Computed values

The point defect Pd_{Co}^{0} in Co3 Ni3 Pd1 (space group R3) (relative to the pure elements, supercell of 28 atoms) was studied in GGA-PBEsol, where its defect formation energy equals 0.17 eV.
Within r2SCAN shifted to the HSE06 gap, Eu1 H9 Re1 (space group Cmcm) is found to have a computed onset energy in excess of the band gap Eg of 0.03 eV, an E_onset (direct absorption, α = 10/μm) of 2.84 eV, an α_direct at λ = 589 nm of 0.00 per μm and an ideal solar conversion efficiency of a 0.5 micron thick PV cell without phonon-assisted absorption of 11.4 %.
Experimentally, LiTi2O4 (Fd-3m) has a = 8.391 Å (diffraction). spinel LiTi2O4 (space group Fd-3m) was studied in vdW-DF3-opt2, where its cell length a equals 8.378 Å.
Within r²SCAN, Al1 Co1 Rh1 Ti1 (space group F-43m) is found to have a volume per atom of 13.3 Å^3/atom.
Se3 Sr2 (space group C2/c) was studied in r2SCAN and r2SCAN+rVV10, where its highest longitudinal-optic (LO) polar mode frequency equals 218 cm^-1.
Within r2SCAN with HSE06 band edges, the point defect Ga_{i} in Ga4 O7 Sn1 (space group Pmn21) (remark: further charges may be stable) is found to have a spectral width of the emission at T = 300 K (e⁻ capture, initial q = +3) of 0.59 eV.
Within r²SCAN, melilite-type Sr2CuSi2O7 is found to have a density of states effective mass for electrons of 27 m_0, a Nc at 300 K of 3.5e+21 cm^-3, an energy separation to the next conduction band of the same spin of 2.46 eV, a valence-band hole effective mass of 13 m_0, a hole density-of-states effective mass of 18 m_0 and an effective density of states in the valence band at 300 K of 1.8e+21 cm^-3.
Within r2SCAN+rVV10, Ba2 Ir1 Rh1 (space group R3m) is found to have an imaginary part of the interband dielectric function at 0.5 eV of 9.3, an imaginary part of the interband dielectric function at 0.75 eV of 15, an imaginary part of the interband dielectric function at 1 eV of 16, an imaginary part of the interband dielectric function at 1.25 eV of 17, an imaginary part of the interband dielectric function at 1.5 eV of 19 and an imaginary part of the interband dielectric function at 2 eV of 12.
Rh1 Si1 Sr2 (space group Amm2) was studied in r²SCAN, where its Drude plasma frequency equals 3.53 eV, its vF,rms equals 5.49 ×10⁵ m/s, its λ × ρ0 equals 23.7 ×10⁻¹⁶ Ω m², its minimum plasma frequency equals 1.45 eV, its maximum Drude plasma frequency equals 5.71 eV and its resistivity × MFP along the best axis equals 9.90 ×10⁻¹⁶ Ω m².
Cd1 Ni4 Sc1 (space group F-43m) (at the lattice parameters of ScMnNi4) was studied in GGA-PBEsol, where its lowest zone-centre optic mode frequency (negative when imaginary) equals 134.0 cm^-1.
Within r²SCAN, La3 Pt1 Sn3 (space group C2/m) is found to have a spin contribution to the total magnetic moment with SOC of 0.81 μB per formula unit.
Within r²SCAN, Al1 Fe1 Ti1 (space group Cmcm) is found to have an imaginary part of the interband dielectric function at 3 eV of 17 and an imaginary part of the interband dielectric function at 5 eV of 8.8.